zinc-blende boron nitride, -0.5% biaxial strain in the (111) plane; HSE06; computed smallest direct gap 10.55 eV [measured: BN (hexagonal (h-BN), P63/mmc): smallest direct gap = 6.45 eV (film, doped, 300 K, photocurrent excitation spectroscopy)]
rhombohedral YAl₃O₆ (space group R3, no. 146), +1.5% uniaxial strain along [0001]; SCAN+rVV10; computed smallest direct gap 5.973 eV
trigonal silver thioaluminate (AgAlS₂) (space group P3m1, no. 156); HSE06; computed smallest direct gap 2.936 eV [measured: AgAlS2 (I-42d): band gap = 3.19 eV (the energy of the direct band-edge exciton, at 300 K, by thermoreflectance spectroscopy, on a single crystal)]
monoclinic TiSnS₃Se (space group Pm, no. 6); HISS (remark: doubtful: the step to a band edge, which was taken from another method's bands, may not hold here); computed smallest direct gap 1.537 eV
GaAsS3Se (space group P1); r2SCAN+D3(BJ); computed smallest direct gap 2.022 eV
monoclinic lanthanum orthotantalate (LaTaO₄) (space group C2/m, no. 12); HSE06; computed smallest direct gap 5.735 eV
tetragonal ordered AlP₀.₅As₀.₂₅Sb₀.₂₅ (space group P-42m, no. 111); HSE06; computed smallest direct gap 1.203 eV
(001)-oriented monoclinic Rb₂ZrCl₂I₄ surface (space group C2/m, no. 12), 19.2 Å film; HSE06; computed smallest direct gap 2.974 eV